Simulation summary

AgCuGe2 (P-3m1) | WC | enthalpy of formation: 0.1 eV/atom
Li4Mn3O8 (R-3m) | r2SCAN+U | enthalpy of formation: -2.1 eV/atom
SrRu2O6 (R32) | r²SCAN | enthalpy of formation: -1.5 eV/atom
BaSe3 (barium triselenide) (P-421m) | HSE06 | enthalpy of formation: -1.2 eV/atom
AlWCAs (P3m1) | r²SCAN | enthalpy of formation: 0.3 eV/atom
BeUO4 (Cmcm) | r²SCAN | enthalpy of formation: -3.1 eV/atom
Cs2SiN2 (C2/m) | r2SCAN+rVV10 | enthalpy of formation: -0.7 eV/atom
Ir3RhAl4 (Im-3m) | PET-OMAD-S (machine-learned potential) | enthalpy of formation: -1.0 eV/atom
CeMgF6 (P21/c) | r2SCAN+U | enthalpy of formation: -3.9 eV/atom
Cs3TlTeS (P21/m) | optB86b-vdW | enthalpy of formation: -0.9 eV/atom
RaGa2H (P3m1) | r2SCAN+rVV10 | enthalpy of formation: -0.4 eV/atom
PtPoI (P42/mmc) | r2SCAN+rVV10 | enthalpy of formation: -0.3 eV/atom
K3Ta3V2O14 (P31m) | r²SCAN | enthalpy of formation: -2.8 eV/atom
RbAu2Br6Cl (Cc) | r2SCAN+rVV10 | enthalpy of formation: -0.6 eV/atom
LaGeAsO6 (P312) | r²SCAN | enthalpy of formation: -2.3 eV/atom
AlBP2 (P-4m2) | r²SCAN | enthalpy of formation: -0.3 eV/atom
In3PAsSb (Imm2) | PET-OMAD-S (machine-learned potential) | enthalpy of formation: -0.1 eV/atom
Bi3Se4 (R-3m) | r2SCAN+rVV10 | enthalpy of formation: -0.3 eV/atom [experiment: formation enthalpy -204.5 kJ/mol (powder, 298 K, EMF of concentration cells)]
NaClO2 (C2/c) | r²SCAN | enthalpy of formation: -0.7 eV/atom [experiment: formation enthalpy -303.7 kJ/mol (single crystal)]
YTa3Os2B4 (Pmmm) | PBE | enthalpy of formation: -0.6 eV/atom
Tl2PbF4 (I4/mmm) | r2SCAN+rVV10 | enthalpy of formation: -2.2 eV/atom
La3AlC (Pm-3m) | r2SCAN+rVV10 | enthalpy of formation: -0.3 eV/atom
CuZnGaSe3 (Cm) | r2SCANh | enthalpy of formation: -0.7 eV/atom
ScNiC (P42/mmc) | r2SCAN+rVV10 | enthalpy of formation: -0.5 eV/atom